Compound & Space group & Case & Method & Remark & Result & lab value \\
\hline
film of SrCaSi(001) on TlCl(110) & - & - & r²SCAN+rVV10 with HSE06 band edges & - & valence band offset of SrCaSi with respect to TlCl 2.26 eV; conduction band offset of SrCaSi with respect to TlCl 0.83 eV & - \\
C40 VSi2 & P6422 & dilute P solute & DFT (r2SCAN) & it replaces Si; with a chemical potential of -0.29 eV for the replaced atom & dissolution energy from the elemental solute -0.40 eV & - \\
BaHo$_{2}$ZnO$_{5}$ & Pnma, #62 & - & DFT (r2SCAN) & - & C$_{44}$ 59.8 GPa; C$_{55}$ 94.9 GPa; C$_{66}$ 42.8 GPa & - \\
CeYCu$_{4}$In$_{2}$ & P4/mmm, #123 & - & DFT (PBEsol) & doubtful & DOS near E$_{F}$ (about ±0.2 eV) 0.963 states/eV per atom; spin polarisation near the Fermi level 43.08 %; maximum local spin moment 0.304 μB & - \\
CsAuSe$_{3}$ & C2/c, #15 & - & DFT (PBEsol) & - & lattice parameter a 6.511 Å; length of lattice vector b 13.15 Å; unit cell dimension c 7.548 Å; mass per unit volume 6.235 g/cc; average nearest-neighbor distance 2.639 Å; ∠(a, c) of the conventional cell 110.9 deg & a = 6.483, b = 13.789, c = 7.651 Å (single crystal, single-crystal X-ray diffraction, on the paper's own axes) \\
CsBaScBr$_{6}$ & P-31c, #163 & - & r²SCAN+rVV10 & - & ab-plane hole mass 16 m₀; hole effective mass along the c axis 5.8 m₀ & - \\
Ni7AlAs2Te2 & I4/mmm & - & DFT (r2SCAN) & - & unscreened free-carrier plasma energy ħω_p 4.78 eV; minimum unscreened ħω_p over polarizations 1.63 eV; position of the lowest plasmon resonance 19.07 eV; Q$_{LSP}$ (−ε′/ε″) at 633 nm 0.61; opaque-surface solar absorptance α$_{sol}$ 32 %; fraction of daylight transmitted by a 10-nm-thick film 26 % & - \\
BaO(100)/GaAs(110) interface & - & - & r²SCAN+rVV10 & - & separation work 0.331 J m-2; shortest interfacial contact distance 3.40 Å; interface dipole -0.763 eV & - \\
ZrMo$_{2}$O$_{8}$ & C2/m, #12 & valence-band holes & r²SCAN + SOC & - & thermoelectric power at 600 K and a carrier density of 1e+18 cm⁻³ 779 μV K⁻¹; thermoelectric power at 600 K and a carrier density of 1e+19 cm⁻³ 581 μV K⁻¹; thermoelectric power at 600 K and a carrier density of 1e+20 cm⁻³ 384 μV K⁻¹; thermoelectric power at 600 K and a carrier density of 1e+21 cm⁻³ 194 μV K⁻¹ & - \\
Ca$_{2}$CrO$_{3}$I & P4/nmm, #129 & - & PET-OMat-S+D3(BJ) (machine-learned potential) & without LO-TO splitting & top zone-centre optical mode 694 cm-1 & - \\
MgNi$_{4}$Zn & F-43m, #216 & Ni$_\text{Zn}$ (q = 0), 24-atom simulation cell & DFT (LDA) & - & DOS near E$_{F}$ (about ±0.4 eV) 1.057 states/eV per atom & - \\
Sc$_{2}$Zr$_{2}$Zn & I4/mmm, #139 & - & DFT (r2SCAN) & - & calculated bandgap 0.00 eV & - \\